The (110) face of ZnO (zinc(II) oxide) (I4/m, #87) (11.6 Å film) was studied in DFT-PBEsol, where its computed direct gap E_g,dir equals 1.421 eV. When bulk ZnO (wurtzite, P63mc) is measured, the band gap is 3.37 eV (bulk).

CoV (Pm3̄m, #221) (+1% uniaxial strain along [110]) was studied in DFT-HSE06, where its electronic density of states near the Fermi level (within about 0.2 eV) equals 0.189 states/eV per atom, its spin polarisation near the Fermi level equals 48.41 % and its maximum local spin moment equals 1.728 μ_B.

TeO₂ (tellurium(IV) oxide) (Fdd2, #43) (+4.5% shear strain between [100] and [010]) was studied in DFT-r2SCAN, where its lowest Γ-point phonon frequency excluding acoustic modes (imaginary reported as negative) equals 136.8 cm^-1.

Eu₂Mn₅Al₁₂ (R3̄m, #166) was studied in DFT-r2SCAN, where its modulus of elasticity in shear equals 61.1 GPa, its elastic modulus (E) equals 147 GPa, its Poisson's ratio equals 0.20, its calculated density equals 4.67 g/cm^3, its bulk modulus B equals 81.2 GPa and its universal anisotropy index A^U equals 0.02.

Within DFT (LDA), BaCa3Pb8 (R32) is found to have a lowest Γ-point phonon frequency excluding acoustic modes (imaginary reported as negative) of -59.83 cm^-1.

Within r2SCAN+rVV10, IrI₄ (iridium(IV) iodide) (C2/m, #12) is found to have a NN Ir–I separation of 2.66 Å and a shortest I–I distance of 2.78 Å.

The (101̄) face of SrLaMgSbO₆ (Pc, #7) was studied in DFT-r2SCAN, where its E_surf equals 1.49 J/m2.

Within r2SCAN+rVV10, BaB₂Se₆(001) with a Cu₃NbSe₄(110) overlayer is found to have a work per unit area to separate the interface into two free surfaces of 0.41 J/m2, a shortest nearest-neighbour distance across the interface of 2.33 Å and an interface dipole of 0.05 eV.

SnBiSbTe (R3m, #160) was studied in r2SCAN+rVV10, where its net magnetic moment μ equals 0.00 μB/atom.

Within r2SCAN+rVV10 with HSE06 band edges, SrTiO₃(110) on CuGaSe₂(110) is found to have a hole barrier from SrTiO₃ into CuGaSe₂ of -2.71 eV and an electron barrier from CuGaSe₂ into SrTiO₃ of -0.735 eV.

Interstitial Li in amorphous GeO2 (mean over sites) was studied in DFT-HSE06 (remark: this method missed its lab check; a learned potential made the glass), where its vertical charge transition level above the VBM, charge 0 to +1 equals 2.66 eV and its E_c − E_vert(0→+1) equals 2.57 eV.

TiVO₄ (Pmc2₁, #26) was studied in DFT-r2SCAN, where its cell parameter a equals 3.701 Å, its cell length b equals 8.923 Å and its unit-cell parameter c equals 5.800 Å.

TaRu₄Ga₃ (I4/mmm, #139) was studied in DFT-r2SCAN, where its Ta-site V_zz equals -4.51 ×10²¹ V/m², its EFG asymmetry parameter η at the Ta site equals 0.00, its absolute value of the nuclear quadrupole coupling constant of tantalum equals 346 MHz, its highest Ta NQR frequency equals 74.1 MHz, its Ru-site V_zz equals -0.65 ×10²¹ V/m² and its EFG asymmetry parameter η at the Ru site equals 0.40.

The point defect K_{Ba} in 2H-barium nickel trioxide (P6₃/mmc, #194) (in the growth that favours it most) was studied in r2SCAN with HSE06 band edges (remark: further charges may be stable), where its E_form at the VBM (q = +1) equals 1.68 eV and its E_form at the VBM (q = -1) equals 2.48 eV.

the hexagonal Co(101̄0)/CaHBr(001) interface was studied in r2SCAN+rVV10 with HSE06 band edges (remark: this method failed a lab check: a barrier's change between two metals on one substrate), where its electron injection barrier equals 1.42 eV and its hole injection barrier equals 3.73 eV.

CuTlSe₂ (I4̄2d, #122) was studied in MS-B86bl (remark: doubtful: it includes the strain energy of another functional's geometry), where its E_f equals -0.16 eV atom⁻¹. When it is measured, the formation enthalpy is -97.22 kJ/mol, or -0.2519 eV/atom (298 K, EMF with liquid electrolyte).

Within DFT-r2SCAN, K₃(SeO₄)F (I4/mcm, #140) is found to have a F-site V_zz of 0.68 ×10²¹ V/m² and an EFG asymmetry parameter η at the F site of 0.00.

LaLuTe₂ (R3̄m, #166) (spin-orbit: if heavy) was studied in the Boltzmann equation for a metal (r2SCAN, scaled by Ziman's formula, with PBEsol's spin-orbit correction), where its ρ_ph(77 K) from Ziman's formula (r2SCAN, with any SOC correction) equals 9.08 μΩ·cm.

Within DFT-PBEsol, Sc₄GaAs₅ (Imm2, #44) is found to have an E_f of -0.68 eV atom⁻¹.

Sr2Zn3Ge (Pmm2) was studied in DFT-r2SCAN, where its absorptive part of the interband relative permittivity at 0.5 eV equals 28, its absorptive part of the interband relative permittivity at 0.75 eV equals 20, its absorptive part of the interband relative permittivity at 1 eV equals 17, its absorptive part of the interband relative permittivity at 1.25 eV equals 28, its absorptive part of the interband relative permittivity at 1.5 eV equals 18 and its absorptive part of the interband relative permittivity at 2 eV equals 9.1.

Within DFT-r2SCAN, CuScOTe (P4/nmm, #129) is found to have an ω_LO,max of 566 cm^-1.

Within DFT-r2SCAN, Pd₃Ag₂Zn (Cmmm, #65) is found to have a bare Drude plasma energy of 5.77 eV, a lowest of the three principal unscreened plasma energies of 5.51 eV, a plasmonic quality factor −ε_1/ε_2 at 633 nm of 0.39, a solar energy absorption of an opaque layer of 36 %, a luminous transmittance of a 10 nm thick film of 27 % and a hyperbolic bandwidth of 0.00 eV.

Y₅BSe₄ (I4/m, #87) was studied in DFT-r2SCAN, where its NN Y–B separation equals 2.58 Å and its NN Y–Se separation equals 2.86 Å.

Within r2SCAN+U, CsBaPuBr₆ (P3̄1c, #163) is found to have an absolute value of the spin moment μ_S at the Pu site (SOC included) of 4.65 μ_B and a net spin moment with SOC of 4.86 μB per formula unit.

PdSiO₂ (P6₃/mmc, #194) was studied in DFT-r2SCAN (remark: the magnetic order is undecided), where its largest atom-resolved magnetic moment equals 0.21 μ_B, its μ_0M_s equals 0.05 T, its magnitude of the spin polarization at the Fermi level equals 46 % and its energy of the lowest non-ferromagnetic order relative to the ferromagnetic state equals 0.0 meV per magnetic atom.

Within GW (G0W0 from r2SCAN), MgV₂O₆ (magnesium metavanadate) (C2/m, #12) is found to have a computed E_g^dir of 4.96 eV, a quasi-particle pole strength at the valence band top of 0.73 and a quasiparticle renormalization factor Z at the CBM of 0.73.

Within DFT-r2SCAN, NaNbS₂ (P6₃/mmc, #194) (at 600 K) is found to have a lattice thermal conductivity along the a axis of 8.5 W/mK, a lattice thermal conductivity along the b axis of 8.5 W/mK and a lattice thermal conductivity κ_l in the c direction of 2.2 W/mK.

Cu₂ZnGeTe₂S₂ (C2, #5) was studied in DFT-r2SCAN, where its elastic modulus c46 equals 1.9 GPa.

Within rVV10, a freestanding sheet of VSnS₄ (P2/c, #13) (1 layer) is found to have an E_f of -0.57 eV atom⁻¹.

Within PBEsol0+SOC, Mg₂Zn₂STe₃ (Pmm2, #25) is found to have a lowest Γ-point phonon frequency excluding acoustic modes (imaginary reported as negative) of 47.39 cm^-1.

rutile ruthenium oxide (at 300 K) was studied in DFT-r2SCAN, where its median free path ℓ of the phonons that carry heat equals 110 nm, its thermal-conductivity-weighted median phonon group velocity equals 4.2 km s⁻¹ and its median relaxation time of heat-carrying phonons equals 20 ps.

MgV₂Te₄ (C2/m, #12) was studied in MACE-MPA-0 (machine-learned potential) (remark: without LO-TO splitting), where its highest optical phonon frequency at Γ equals 231 cm^-1.